| compound | space group | case | theory | remark | result | measured |
|---|---|---|---|---|---|---|
| La3PdPt2Sn3 | P-62m | - | PBEsol with the coupling to phonons | - | γ 8.79 mJ/(mol K²) | - |
| SiO2 | I41/amd | - | non-SCC DFTB (tight binding) | - | atomic volume 8.2 Å3/atom | SiO2 (P3121): volume = 12.56 Å³/atom (diffraction) |
| In2GaP2As | I-4m2 | - | GGA-PBEsol | - | enthalpy of formation -0.23 eV per atom | - |
| AgSH | P212121 | - | r²SCAN | - | calculated band gap Eg 1.58 eV | - |
| BaSrFe2O6 | P4/mmm | - | r²SCAN | - | ρ_calc 6.13 g/cm^3; energy relative to competing phases 36 meV atom⁻¹; E_coh 5.26 eV per atom; density of states at the Fermi level 0.13 per eV per atom | - |
| CaMg3O4 | Pm-3m | - | MACE-MPA-0 (machine-learned potential) | - | atomic volume 11.0 Å3/atom | - |
| Ru4AlSi3 | Im-3m | - | GGA-PBEsol | - | compression modulus 266 GPa | - |
| TlC2O2 | C2/m | - | r2SCAN+rVV10 | without LO-TO splitting | highest Γ-point phonon frequency 1798 cm-1 | - |
| LiTaO2 | P63/mmc | - | HSE | - | energy relative to competing phases -33 meV atom⁻¹ | - |
| antifluorite Na2Te | - | - | PET-OMAD-S (machine-learned potential) | - | lowest q = 0 optical phonon frequency ν_opt (minus sign if imaginary) 133.5 cm-1 | - |
| Ca2PF | Pmmn | - | r²SCAN | - | ε(0) 13.1 | - |
| U2SeS | R-3m | - | r²SCAN | - | ρ_calc 10.29 g/cm^3; energy relative to competing phases 3 meV atom⁻¹; E_coh 5.70 eV per atom; density of states at the Fermi level 0.57 per eV per atom | - |
| AlBPSb | P3m1 | using the GaBPSb cell parameters | HSEsol | - | calculated Eg^dir 1.873 eV | - |
| PbF2 | Fm-3m | - | PBEsol, harmonic | - | minimum PBEsol ω_opt at Γ (< 0 if imaginary) 109 cm-1; highest zone-centre vibrational frequency in PBEsol neglecting LO–TO splitting 248 cm-1; lowest cell-doubling zone-boundary phonon frequency from PBEsol (imaginary frequencies given as negative) 47 cm-1; PBEsol frequency of the most unstable phonon mode (negative, or 0 if no mode is unstable) 0 cm-1; maximum phonon frequency (PBEsol) 326 cm-1; average phonon wavenumber in GGA-PBEsol 151 cm-1 | highest zone-centre phonon = 257 cm⁻¹ (300 K, Raman scattering) |
| cubic BP | - | (001) biaxial strain, ε∥ = +2.4%, ε⊥ = 0 | PBE0 | - | calculated Eg^dir 4.749 eV | BP (F-43m): smallest direct gap = 4.25 eV (film, photo- and electroreflectance) |
| Si2GeSn | Pmm2 | +2.25% biaxial strain in the (001) plane | PET-OMAD-S (machine-learned potential) | - | lowest q = 0 optical phonon frequency ν_opt (minus sign if imaginary) 74.47 cm-1 | - |
| Fr2Ba2AsP | P4mm | - | r2SCAN+rVV10 | - | net magnetization 0.00 Bohr magnetons per atom | - |
| AgSbP2Se6 | P21 | - | a fit to the RPA's screening (on r2SCAN's bands) | - | inverse screening radius 1.22 Å⁻¹ | - |
| cubic Sr2Si | Fm-3m | - | GGA-PBEsol | - | Poisson's ratio νH in the Hill approximation 0.254; polycrystalline longitudinal sound velocity 4.185 km s⁻¹; transverse elastic wave velocity in the polycrystal 2.404 km s⁻¹; elastic Debye temperature θD 241.4 K | - |
| GaNbO4 | I41md | - | r²SCAN | - | atomic volume 10.9 Å3/atom | GaNbO4 (C2): volume = 12.59 Å³/atom (diffraction) |
| Cr3S4-type FeTi2S4 | - | - | r²SCAN | - | maximum local moment m_max 3.05 Bohr magnetons; saturation magnetisation μ_0M_s 0.21 T; unsigned degree of spin polarisation at EF 65 %; E(lowest non-FM order) − E(FM) 9 meV per magnetic atom | - |
| NbPtAu | P4/nmm | - | r²SCAN | - | ρ_calc 16.14 g/cm^3; energy relative to competing phases 31 meV atom⁻¹; E_coh 5.62 eV per atom; density of states at the Fermi level 0.46 per eV per atom | - |
| Ga4AlAs5 | Cm | (010) surface, 6.1 Å film | MACE-MPA-0 (machine-learned potential) | - | surface energy σ 0.60 J m⁻² | - |
| AgAsSeS | Cc | - | r²SCAN | - | calculated band gap Eg 0.56 eV | - |